- 6R-tantalum disulfide (R3m, no. 160), substitutional Rh on the Ta site (site 1 of 2), 1 of 8 replaced: rVV10 DOS near EF (about ±0.4 eV) 0.489 states/eV per atom
- Sc2ZrPd3 (P4/mmm, no. 123), neutral Pd vacancy defect (8-fold site), 24-atom simulation cell: HSE06 DOS near EF (about ±0.4 eV) 0.754 states/eV per atom
- spinel copper(II) gallate (Fd-3m, no. 227): PBEsol DOS near EF (about ±0.4 eV) 0.488 states/eV per atom, spin polarisation near the Fermi level -69.63 %, maximum local spin moment 0.617 μB
- V4PS8 (F-43m, no. 216), neutral S vacancy defect (4-fold site), 26-atom simulation cell: r2SCAN (remark: doubtful) DOS near EF (about ±0.4 eV) 0.379 states/eV per atom, spin polarisation near the Fermi level -12.31 %, net spin magnetic moment per cell 5.853 μB, maximum local spin moment 1.334 μB
- Pd5SnGe (P4/mmm), neutral Pd vacancy (12-fold site), 28-atom cell: HSE03 DOS near EF (about ±0.4 eV) 0.217 states/eV per atom
- V6CuAg3 (Amm2): N12 DOS near EF (about ±0.4 eV) 0.898 states/eV per atom, alloy formation enthalpy from the I4/mmm parent compounds V3Ag2 and V3Cu2 32.09 meV per atom
- Pt4Cu3AgSb8 (P-3m1, no. 164): r2SCAN DOS near EF (about ±0.4 eV) 0.353 states/eV per atom
- half-Heusler TmPtSb: HSE12 (remark: doubtful: the run may have ended in a false, metastable or unconverged electronic or spin state) DOS near EF (about ±0.4 eV) 1.357 states/eV per atom, spin polarisation near the Fermi level -95.49 %, maximum local spin moment 1.901 μB
- MgCd5Se6 (P-62m, no. 189), using the Ca5MgSe6 cell parameters: vdW-DF-cx DOS near EF (about ±0.4 eV) 0.211 states/eV per atom
- In2GaAs2Sb (P-3m1), Ge substituting for Ga, 1 in 4: PBEsol DOS near EF (about ±0.4 eV) 0.470 states/eV per atom
- Ba3SrMg4 (Im-3m, no. 229): r2SCAN DOS near EF (about ±0.4 eV) 0.920 states/eV per atom, GH 10.73 GPa, E_VRH 26.72 GPa, Γ-point frequency of the computational cell's topmost phonon branch 160.4 cm-1, alloy formation enthalpy from the Pmma parent compounds BaMg and SrMg 6.639 meV per atom, polycrystalline Poisson's ratio ν (Hill average) 0.245
- RuIrCu2Al8 (C222, no. 21), substitutional Zn on the Al site (next to 11 Al, 2 Cu, 1 Ir and 1 Ru), 1 of 24 replaced: r2SCAN DOS near EF (about ±0.4 eV) 0.352 states/eV per atom
- MgCd3Rh4Ge2 (Cm): PBEsol DOS near EF (about ±0.4 eV) 0.424 states/eV per atom, GH 44.66 GPa, E_VRH 119.6 GPa, Γ-point frequency of the computational cell's topmost phonon branch 325.1 cm-1, alloy formation enthalpy from the Immm parent compounds Mg2Rh2Ge and Cd2Rh2Ge -3.032 meV per atom, polycrystalline Poisson's ratio ν (Hill average) 0.339
- Zr6Ti4AgAu (I4/mmm, no. 139): r2SCAN+rVV10 DOS near EF (about ±0.4 eV) 1.071 states/eV per atom
- TiBr2Cl (Ama2, no. 40): optPBE-vdW DOS near EF (about ±0.4 eV) 1.102 states/eV per atom, maximum local spin moment 0.143 μB
- zirconium monosulfide (P4/nmm, no. 129): GFN1-xTB (tight binding) DOS near EF (about ±0.4 eV) 2.426 states/eV per atom
- In4Au3SnBi (P3m1, no. 156), substitutional Ge on the In site (site 4 of 4), 1 of 16 replaced: rev-vdW-DF2 DOS near EF (about ±0.4 eV) 0.362 states/eV per atom
- Cs2KVBr6 (Fm-3m, no. 225), ferromagnetic: r2SCAN (remark: doubtful: the average over energy may be far from the value at the Fermi level itself, and can even change the other way) DOS near EF (about ±0.4 eV) 0.414 states/eV per atom
- Ca3MnCuO5 (Imm2): MS1 DOS near EF (about ±0.4 eV) 0.077 states/eV per atom, spin polarisation near the Fermi level -87.21 %, maximum local spin moment 3.094 μB
- AgCuSnTe3 (P2_1/m, no. 11), neutral Cu-on-Te antisite (next to 3 Ag, 2 Sn and 1 Te), 24-atom simulation cell: PBEsol DOS near EF (about ±0.4 eV) 0.448 states/eV per atom
- Y2Ir4RhB4 (Fmmm, no. 69), substitutional Pd on the Ir site (site 1 of 2), 1 of 12 replaced: BEEF-vdW DOS near EF (about ±0.4 eV) 0.330 states/eV per atom
- TaNbFe4Pt2 (P4/mmm, no. 123), superlattice with a 1 + 1 repeat: vdW-DF DOS near EF (about ±0.4 eV) 0.810 states/eV per atom, spin polarisation near the Fermi level -56.71 %, maximum local spin moment 1.675 μB
- Cu10InPb (Pmmm, no. 47): SOGGA DOS near EF (about ±0.4 eV) 0.288 states/eV per atom
- TaMo3Si2Ge6 (Pm, no. 6): PBEsol DOS near EF (about ±0.4 eV) 0.223 states/eV per atom
- NiPt (C2/m, no. 12): BEEF-vdW DOS near EF (about ±0.4 eV) 1.426 states/eV per atom, spin polarisation near the Fermi level -45.17 %, maximum local spin moment 0.759 μB [measured: Ni0.5Pt0.5 (alloy, Fm-3m): ordered moment 0.28 μB (for Ni, magnetic diffuse neutron scattering)]
- Pt8Te (I4/mmm, no. 139): LDA DOS near EF (about ±0.4 eV) 0.948 states/eV per atom
- ruthenium diboride (Pmmn, no. 59): WC DOS near EF (about ±0.4 eV) 0.252 states/eV per atom
- Sn2SiGe5C2 (Cm): BLYP DOS near EF (about ±0.4 eV) 0.127 states/eV per atom
- CaAu8Al4 (C2/m, no. 12), substitutional Si on the Al site, 1 of 8 replaced: r2SCAN+D3(BJ)-ATM DOS near EF (about ±0.4 eV) 0.292 states/eV per atom
- Sc4Sb2AsTe (P2/m, no. 10), substitutional Ti on the Sc site (next to 2 As, 3 Sb and 1 Te), 1 of 16 replaced: HSE06 DOS near EF (about ±0.4 eV) 0.252 states/eV per atom, spin polarisation near the Fermi level -0.71 %, net spin magnetic moment per cell 1.525 μB, maximum local spin moment 1.411 μB
- MnPt2Sn4 (R-3m, no. 166): r2SCAN+rVV10 DOS near EF (about ±0.4 eV) 0.314 states/eV per atom, spin polarisation near the Fermi level 4.09 %, maximum local spin moment 4.001 μB
- Ti3TaC3 (Cmcm, no. 63): PBEsol DOS near EF (about ±0.4 eV) 0.359 states/eV per atom